| Compound | Symmetry | experimental value | Theory | Atomic volume [Å^3/atom] |
|---|---|---|---|---|
| Co2MnIn | #123 | - | DFT-r2SCAN | 13.5 |
| LiGaMo2O8 | #2 | volume 12.93 Å³/atom (293 K, diffraction) | DFT-r2SCAN | 13.0 |